First-principles data

We ran r²SCAN on intermetallic Sr₂MgAg₃ (Fmmm, #69) and found that its volume is 28 Å³ per atom. We ran PET-OMAD-S (machine-learned potential) on Ga₃AlN₃As (Cm, #8) and found that its volume is 13 Å³ per atom. We ran r2SCAN+rVV10 on ZnGeBiAs (I2₁2₁2₁, #24) and found that its volume is 26 Å³ per atom. We ran r²SCAN on SrMg₂PtSi (strontium magnesium platinum silicide) (I4mm, #107) and found that its volume is 22 Å³ per atom. Measurements on K2ZrO3 (Pnma) find a volume of 18.20 Å³/atom (diffraction). We ran r²SCAN on K2ZrO3 (Pnma) and found that its volume is 18 Å³ per atom. When intermetallic HfPdCuSn (F4̄3m, #216) is calculated with PET-MAD-S 1.6 (machine-learned potential), the volume is 17 Å³ per atom. We ran optB88-vdW on MoRu₅Si₄ (molybdenum ruthenium silicide) (P4/mmm, #123) and found that its volume is 13 Å³ per atom. When Ti₄CuInN₂ (titanium copper indium nitride) (P6̄m2, #187) is calculated with PBEsol, the volume is 13 Å³ per atom.